Calculated properties

Sr (10-10)/SrF<sub>2</sub> (111) by r2SCAN+rVV10 => shortest nearest-neighbour distance across the interface 2.42 Å, interfacial dipole 1.15 eV
K2Zn2MnTe4 in C2/m by r2SCAN+rVV10 => shortest Zn–Te distance 2.59 Å, shortest Mn–Te distance 2.89 Å, shortest K–Te distance 3.57 Å
orthorhombic intermetallic SrMg<sub>2</sub>Pd in Cmcm by DFT-r2SCAN => elastic stiffness constant C<sub>11</sub> 60.6 GPa, elastic stiffness constant C<sub>12</sub> 26.0 GPa, elastic stiffness constant C<sub>13</sub> 39.0 GPa, elastic stiffness constant C<sub>22</sub> 48.7 GPa, elastic stiffness constant C<sub>23</sub> 22.8 GPa, elastic stiffness constant C<sub>33</sub> 63.3 GPa
tetragonal intermetallic TaRh<sub>2</sub>Al in P4/mmm by DFT-HSE06 => average DOS within approximately ±0.2 eV of the Fermi level 0.384 states/eV per atom, ⟨v<sub>F</sub>⟩ 7.548 10⁵ m/s, VRH shear modulus G 119.5 GPa, E<sub>VRH</sub> 308.0 GPa, elastic stiffness constant C<sub>11</sub> 421.8 GPa, elastic stiffness constant C<sub>12</sub> 143.4 GPa
Sb2TeSe2 in R-3m, (01-15) surface, ending in Se over Sb2Te, from the bulk band edges by DFT-HSE06 => surface electron affinity (EA) 4.06 eV
trigonal rubidium gallium bismuth hydride RbGaBiH in P3m1 by SG4 => atomic volume 27.1 Å³/atom
tetragonal ZnBeSi<sub>2</sub>P<sub>4</sub> in I-4, Li replacing Be, under the most favorable growth conditions for the defect by r2SCAN with HSE06 band edges => formation energy in the 0 charge state with the Fermi level at the valence band maximum 1.52 eV, formation energy in the -1 charge state with the Fermi level at the valence band maximum 1.59 eV
Ta2O5 in Cm, interstitial O, in the growth that favours it most by r2SCAN with HSE06 band edges (remark: further charges may be stable) => formation energy in the +1 charge state with the Fermi level at the valence band maximum 0.83 eV, formation energy in the 0 charge state with the Fermi level at the valence band maximum 2.65 eV, formation energy in the -2 charge state with the Fermi level at the valence band maximum 4.90 eV
ZrAl3-type InPd<sub>3</sub>, T/K = 300 by DFT-r2SCAN => Λ<sub>median</sub> of heat-carrying phonons 6.9 nm, median phonon group velocity (heat-carrying modes) 2.0 km/s, median relaxation time τ of the heat carriers 3.2 ps
amorphous Si21Ge12Te38Se29 by r2SCAN+rVV10 (remark: a learned potential made the glass; this method failed its lab check; its conductivities tend to be low) => Allen–Feldman (AF) thermal conductivity at T = 300 K 0.118 W/m·K, D<sub>th</sub> at 300 K 0.103 mm²/s
tetragonal intermetallic Ba<sub>3</sub>Ca<sub>5</sub> in P4mm by DFT-r2SCAN => ρ 2.48 g/cc
hexagonal gadolinium fluoride GdF<sub>3</sub> in P6<sub>3</sub>/m by DFT-r2SCAN => net magnetic moment μ 1.75 Bohr magnetons per atom [experiment: GdF3 (Pnma): saturation moment per atom = 1.75 μB (powder, 2 K, VSM magnetometry)]
Cu2HgIn2Se3S2 in Cm by HISS => calculated band gap 1.20 eV
rhombohedral ZrHfCSe in R3m by vdW-DF-cx => atomic volume 15.8 Å³/atom
Mg2Nb2O7 in P-1, electrons by HSE06+SOC => thermoelectric power (TEP) at 600 K with doping of 1e+18 per cubic centimetre -763 μV/K, thermoelectric power (TEP) at 600 K with doping of 1e+19 per cubic centimetre -564 μV/K, thermoelectric power (TEP) at 600 K with doping of 1e+20 per cubic centimetre -366 μV/K, thermoelectric power (TEP) at 600 K with doping of 1e+21 per cubic centimetre -170 μV/K
triclinic C<sub>14</sub>H<sub>6</sub>Cl<sub>2</sub>CuN<sub>2</sub>O<sub>8</sub> in P-1 by r2SCAN+rVV10 => average net Bader charge per Cu atom 1.21 e, average net Bader charge per C atom 0.32 e, average net Bader charge per O atom -0.84 e, average net Bader charge per N atom 0.38 e, average net Bader charge per H atom 0.13 e, average net Bader charge per Cl atom -0.22 e
tetragonal intermetallic Mg<sub>14</sub>GaSn in P4/mmm, neutral interstitial O, pure-element reservoirs, 32-atom supercell by DFT-PBEsol => defect formation enthalpy ΔH<sub>f</sub> -4.03 eV
trigonal tantalum vanadium oxide Ta<sub>2</sub>VO<sub>6</sub> in P-31m by r2SCAN+U => average Bader volume of Ta 9.0 Å3, average Bader volume of V 10.8 Å3, average Bader volume of O 12.9 Å3
cubic RhPS in P2<sub>1</sub>3 by DFT-r2SCAN => effective mass of electrons 1.60 m_0
tetragonal Al<sub>2</sub>SnB<sub>2</sub>O<sub>6</sub>F<sub>2</sub> in I4<sub>1</sub>/amd, S replacing F by r2SCAN with HSE06 band edges => E<sub>c</sub> − ε(2+/+) 5.04 eV, ε(+/0) − E<sub>v</sub> 1.11 eV, donor ionization energy (+/0) 4.22 eV, acceptor ionization energy (0/-) 2.34 eV, E<sub>c</sub> − ε(0/-) 2.99 eV
monoclinic cesium lanthanum bismuth sulfide Cs<sub>2</sub>LaBiS<sub>4</sub> in P2/m by r2SCAN shifted to the HSE06 gap+SOC => calculated absorption edge offset above E<sub>g</sub> 0.33 eV, threshold energy for direct absorption of 10 per micrometer 2.82 eV, absorption coefficient at 589 nm from direct transitions 0.00 per μm, theoretical maximum power conversion efficiency of a 0.5 μm thick solar cell from direct absorption 11.3 %
orthorhombic intermetallic TiNb<sub>2</sub> in Cmmm by DFT-PBEsol => average DOS within approximately ±0.2 eV of the Fermi level 1.618 states/eV per atom
tetragonal scandium titanium gallium oxide Sc<sub>2</sub>TiGaO in P4/mmm by DFT-HSE06 => atomic volume 15.7 Å³/atom
monoclinic lanthanum nickel gallium oxide La<sub>2</sub>NiGaO<sub>6</sub> in P2<sub>1</sub>/c by r2SCAN+U => Curie transition temperature 69 K, T<sub>ord</sub> (mean field) 88 K, paramagnetic Curie–Weiss temperature 88 K, energy width of the spin-wave spectrum 75 meV, spin-wave exchange stiffness D 225 meV Å², micromagnetic exchange stiffness 0.77 pJ/m